Simulation summary

Formula	Space group	System	Theory	Remark	Result	experiment
Li2(UO2)3(P2O7)2	P-1	-	r2SCAN	-	formation energy relative to the convex hull 0.0 meV/atom; E_coh 5.89 eV per atom; mass density 4.72 g/cm³; ΔHf (incl. SOC) -2.803 eV per atom	-
Ca2MnVO7	Cm	-	HSE06	-	calculated electronic band gap 3.34 eV	-
tetragonal CsPbBr3 (cesium lead bromide)	P4/mbm	-	r2SCAN + SOC	-	Seebeck coefficient at zero doping and 600 K with 1/τ(E) ∝ DOS(E) 4 uV/K; Seebeck coefficient at zero doping and 900 K with 1/τ(E) ∝ DOS(E) -7 uV/K	-
monoclinic Ta2WSe6	C2/m	-	HSE06	-	calculated electronic band gap 0.00 eV	-
trigonal YZnON	P3m1	-	r2SCAN	-	incompressibility 151 GPa	-
tetragonal In4GaAs5	I-4	-	HISS	-	calculated electronic band gap 0.96 eV	In0.8Ga0.2As (alloy, zinc blende, F-43m): band gap = 0.52 eV (film, 300 K, photoluminescence)
orthorhombic ZnCoFe2V2O10	Pmn21	-	r2SCAN	-	largest site-resolved magnetic moment 3.80 Bohr magnetons; net magnetization 0.00 T; energy by which FM order is favored over the best competing order -82 meV per magnetic atom	-
tetragonal Sc2MgGaC	P4/mmm	-	r2SCAN	-	volume-normalized absorption cross section of a small nanosphere in water (400–700 nm) 16 μm²/μm³; volume-normalized absorption cross section of a small nanosphere in water (700–1350 nm) 9.1 μm²/μm³	-
tetragonal Pd12AuSn3	P4/mmm	-2% uniaxial strain along [001]	PBEsol	-	electronic DOS in a window of about ±0.4 eV centered on the Fermi energy 0.709 states/eV per atom; total energy per atom referenced to zero strain 1.803 meV/atom; longitudinal stress in uniaxial tension (+) or compression (−) -1.761 GPa	-
AlZn3	R-3m	-1.5% biaxial strain in the (0001) plane	r2SCAN	doubtful	⟨vF⟩ 13.98 10⁵ m/s	-
orthorhombic Al5Si	Cmmm	-	r2SCAN	-	formation energy per atom 0.10 eV per atom	-
orthorhombic Ca2PdPtGe4	Amm2	-	r2SCAN	-	interband ε2 averaged over 800–2500 nm 23	-
orthorhombic Zr6ZnGa5	Immm	-	r2SCAN	-	volume-normalized absorption cross section of a small nanosphere in water (400–700 nm) 14 μm²/μm³; volume-normalized absorption cross section of a small nanosphere in water (700–1350 nm) 6.1 μm²/μm³	-
Ca2Sn3O8	C2/m	at 300 K	r2SCAN	-	lattice heat conductivity 11 W/m·K; κ_lat without phonon-isotope scattering 11 W/m·K; phonon thermal conductivity for a grain size of 100 nm 5.9 W/m·K; lattice contribution to the thermal diffusivity 4.6 mm²/s; isochoric heat capacity per unit volume 2.31 MJ/(m³ K); Cv-weighted anharmonic phonon linewidth as % of frequency 1.3	-
BiCrO3	R3c	-	r2SCAN	-	modulus of rigidity 76 GPa; Young's modulus 193 GPa	-
trigonal Pb3BiNiNb3O13	P31	-	r2SCAN	-	modulus of rigidity 52 GPa; Young's modulus 132 GPa	-